Simulation summary

CoFeF6 in P21/c, No. 14 by r²SCAN+U => computed Eg^dir 2.49 eV
LaTiNbO6 in C2, No. 5 by GGA-PBE => theoretical density 5.16 g/cm3, energy relative to the most stable decomposition products 16 meV atom⁻¹, cohesion energy 7.02 eV/atom
α-quartz silica, (0001) biaxial strain, ε = +2.4% by HSE06@PBE => computed energy band gap 7.54 eV [expt.: unstrained SiO2 (quartz, P3121): band gap = 9.0 eV (approximate)]
KNiCrF6 in F-43m, No. 216, start: r²SCAN by G₀W₀@r²SCAN => QP gap Eg from r2SCAN-based G0W0 5.82 eV, smallest same-spin direct gap from G0W0 on top of r²SCAN 5.83 eV, spin splitting of the conduction band edge (r2SCAN+G0W0) 0.75 eV, valence band edge spin splitting (G0W0 on r2SCAN) 0.24 eV
zinc blende beryllium selenide in F-43m, No. 216 by PBE0@PBE => computed energy band gap 4.11 eV [expt.: band gap = 4.3 eV (adamantine, 300 K)]
GaAlAsP in I212121 by GGA-PBE => theoretical density 3.792 g/cm3, ⟨dNN⟩ 2.411 angstrom, a-axis lattice constant 5.623 angstrom, cell length b 5.624 angstrom, lattice parameter c 11.22 angstrom, mean P–neighbor distance (4 nearest neighbors) 2.393 angstrom
Cu2ICl in P-4m2, No. 115 by GGA-PBEsol (remark: doubtful: the cell and its end members may not have kept one structure) => energy relative to the composition-weighted average of CuI and CuCl in their F-43m forms 26.22 meV atom⁻¹
Na2Ca2N in P-3m1, No. 164 by r²SCAN => theoretical density 1.62 g/cm3, energy relative to the most stable decomposition products 11 meV atom⁻¹, cohesion energy 2.75 eV/atom, total DOS at the Fermi energy 0.34 per eV per atom
GdRuGa3 in Pm-3m by r²SCAN => bulk modulus B 119 GPa
rhombohedral sodium azide by DFT-LDA (remark: doubtful: it includes the strain energy of another functional's geometry) => ΔHf -0.32 eV/atom [expt.: formation enthalpy = 5.1 kcal/mol]
rosiaite (lead metaantimonate) by DFT-LDA => computed smallest valence-to-conduction band gap at the same k-point 2.278 eV
AlGaP2 in P-4m2, No. 115, (3+3) SL by PBEsol+D3(BJ) => me* 0.35 m_0
BaScCu4 in P6/mmm, No. 191 by r²SCAN => ΔHf -0.11 eV/atom
AgTiF5 in Imma by r²SCAN => magnetic moment 0.00 μ_B/atom
MnFeSe2 in P-4m2 by r²SCAN => theoretical density 4.45 g/cm3, cohesion energy 3.66 eV/atom
GaVO4 (gallium vanadate) in I-4, No. 82 by r²SCAN => theoretical density 2.62 g/cm3, energy relative to the most stable decomposition products 37 meV atom⁻¹, cohesion energy 5.44 eV/atom
NaSn2 in P6/mmm, No. 191 by isotropic Eliashberg theory in r²SCAN => r2SCAN-based critical temperature within the isotropic Migdal–Eliashberg formalism 4.0 K
Ac2MgThO6 in P21/c, No. 14 by r²SCAN => optical dielectric constant 4.11, min. optical phonon freq. (Γ point) 58 cm-1, highest Γ-point phonon frequency including LO–TO splitting 610 cm-1, average frequency ω_avg of the polar lattice vibrations 152 cm-1
TbB4 in P4/mbm, no spin by GGA-PBE => bulk modulus B 180 GPa [expt.: TbB4 (P4/mbm): bulk modulus = 176.1 GPa (powder, 295 K, diamond-cell XRD to 10 GPa)]
MnCoRuSi in F-43m, No. 216 by r²SCAN => bulk modulus B 238 GPa
KSbO2 in C2/c, No. 15 by HSE => ΔHf -1.50 eV/atom
cubic strontium fluoride by PET-OMat-S (machine-learned potential) => mean atomic volume 16.8 Å³/atom [expt.: volume = 15.54 Å³/atom (diffraction)]
MgAsS3 in C2/m, No. 12 by r²SCAN => mean atomic volume 22.8 Å³/atom
C54 titanium disilicide, W_Ti defect, 1 of 12 replaced by r²SCAN => average DOS within approximately ±0.4 eV of the Fermi level 0.302 states/eV per atom
Al3IrO6 in R3, No. 146 by r²SCAN => shear modulus G 126 GPa, Young's modulus 324 GPa
cubic antiperovskite Ca3SbN by r²SCAN+rVV10 => magnetic moment 0.00 μ_B/atom
alpha-NaFeO2-type SrHfN2 by r²SCAN => hole effective mass in the heaviest direction 1.10 m_0, energy separation to the next band at the valence band maximum 0.00 eV, closest approach in energy of the next band to the lowest conduction band in the vicinity of the CBM 4.58 eV, closest approach in energy of the top valence band to the next lower band around the VBM 0.00 eV, abs(Ec↑ − Ec↓) 0.00 eV, splitting between the spin-up and spin-down valence band maxima 0.00 eV
Ca3Ru(CN)4 in R3m by r²SCAN+rVV10 => theoretical density 2.84 g/cm3, energy relative to the most stable decomposition products 184 meV atom⁻¹, cohesion energy 5.86 eV/atom
Sc2Mn3Si in P63/mmc, No. 194 by r²SCAN => maximum local moment m_max 3.20 μB, magnetization 0.34 T, spin polarization ratio at the Fermi energy (absolute value) 8 %, FM stabilisation energy against the most favourable competing order -71 meV per magnetic atom
half-Heusler LuNiBi by HSE06 with spin-orbit coupling => HSE06+SOC band gap 0.09 eV, signed inversion gap at the HSE06 level (positive if normal, negative if inverted) 0.81 eV, topological gap (HSE06) 0.00 eV
CuMn2F6 in C2/m, No. 12 by r²SCAN => FM stabilisation energy against the most favourable competing order 10 meV per magnetic atom
Hf2ZrTiN4 in P4mm, No. 99 by SevenNet-l3i5 (machine-learned potential) => lowest zone-centre optic mode frequency (negative when imaginary) 97.68 cm-1